| formula | symmetry | case | observed | functional | volume [Å³/atom] |
|---|---|---|---|---|---|
| Ni2In-type CaH2 | P63/mmc | started as P63/mmc | CaH2 (Pnma): volume 12.25 Å³/atom (150 K, diffraction) | r²SCAN | 11 |